First-principles data

monolayer MoSi2N4 on Au(100) by r2SCAN+rVV10 with HSE06 band edges (remark: this method failed a lab check: a barrier's change between two contacts, against spectra) -> barrier height ΦBn 0.88 eV, barrier height ΦBp 1.497 eV
Ta₂CrRu [No. 225], neutral v_Ru, supercell of 32 atoms by HSE -> density of electronic states g(E) within roughly 0.4 eV on either side of the Fermi level 0.296 states/eV per atom
RuSbP [Pmn21] by HSE06 with spin–orbit coupling -> thermoelectric power of the undoped crystal parallel to the a axis at 300 K -455 uV/K, thermoelectric power of the undoped crystal parallel to the a axis at 600 K -273 uV/K, thermoelectric power of the undoped crystal parallel to the a axis at 900 K -185 uV/K, b-axis Seebeck coefficient αb (undoped, T = 300 K) -120 uV/K, b-axis Seebeck coefficient αb (undoped, T = 600 K) -78 uV/K, b-axis Seebeck coefficient αb (undoped, T = 900 K) -42 uV/K
amorphous Ge₄₈Se₂₇In₁₃Te₁₂ by r2SCAN+rVV10 (remark: a learned potential made the glass; this method failed its lab check; its conductivities tend to be low) -> κAF(100 K) 0.185 W/(m·K), κAF(150 K) 0.199 W/(m·K), κAF(200 K) 0.204 W/(m·K), κAF(250 K) 0.207 W/(m·K), κAF(400 K) 0.210 W/(m·K), κAF(500 K) 0.211 W/(m·K)
MoPd₆Ag [No. 123] by r²SCAN -> real dielectric function ε1(633 nm) -13, imaginary part of the dielectric constant at a wavelength of 633 nm 40
Sr₂AgSb [No. 38] by r2SCAN+rVV10 -> real dielectric function ε1(633 nm) 3.0, imaginary part of the dielectric constant at a wavelength of 633 nm 14
amorphous La₀.₆₃Al₀.₁₉Hf₀.₀₉Y₀.₀₉O₀.₉₁N₀.₄₃ by r2SCAN+rVV10 (remark: a learned potential made the glass) -> mean Born charge of Al 2.48 e, mean Born charge of Hf 3.88 e, mean Born charge of La 4.03 e, mean Born charge of N -3.09 e, mean Born charge of O -2.62 e, mean Born charge of Y 3.66 e
Pt(001) in contact with ZrSiO₄(101) by r2SCAN+rVV10 (remark: this method failed a lab check: a work of adhesion's change between two substrates) -> work of separation 1.55 J m⁻², work of adhesion (lesser of the work of separation and twice the metal surface energy) 1.55 J m⁻², contact angle θ 112 degrees
CrIrI6 [C2] by r2SCAN+U+rVV10 -> Curie temperature TC 9.4 K, mean-field ordering temperature 16 K, θCW 16 K
CsRbCdPb [No. 11] by HSE -> computed smallest direct gap 0.59 eV, computed fundamental gap including spin–orbit effects 0.48 eV, computed direct band gap with SOC 0.72 eV
U₂CmO₆ [No. 9] by r2SCAN+U -> occupation number n_5f per Cm atom 7.1, occupied Cm 5f band center relative to the VBM -2.25 eV, electron occupation of the 2p subshell per oxygen atom 4.7, occupied O 2p band centre relative to the VBM -4.31 eV
wurtzite CdS, +1% [11̄00] uniaxial strain by r²SCAN -> cell length a 4.194 angstrom, lattice constant c 6.756 angstrom, crystal density 4.697 g/cm^3, average nearest-neighbour interatomic distance 2.549 angstrom, minimum first-shell coordination distance d_min of Cd 2.549 angstrom, maximum first-shell Cd–neighbour separation r_max 2.554 angstrom; vs observed: unstrained CdS (P63mc): a = 4.139, c = 6.719 Å (X-ray diffraction), density = 4.8 g/cm³ (Ag-activated scintillator)
β-K2SO4-type Rb₂CoCl₄ by r2SCAN+U+rVV10 -> average volume per atom 29.3 A^3/atom; vs observed: volume = 30.68 Å³/atom (diffraction)
In₂Te₃ [No. 109], Mg_In, optimal growth conditions for forming the defect by r2SCAN+rVV10 with HSE06 band edges (remark: further charges may be stable) -> formation energy with the Fermi level at midgap 0.44 eV
Na₄MgSi₂Se₆ [No. 5], CB electrons by r2SCAN with spin–orbit coupling -> maximum S²σ/τ at 300 K 14 ×10¹⁰ W/(m K² s), maximum S²σ/τ at 600 K 31 ×10¹⁰ W/(m K² s), maximum S²σ/τ at 900 K 40 ×10¹⁰ W/(m K² s)
Ti4Si3GeTe4 [I-42m] by GGA-PBEsol -> cell length a 5.084 angstrom, crystal density 6.399 g/cm^3, average nearest-neighbour interatomic distance 2.660 angstrom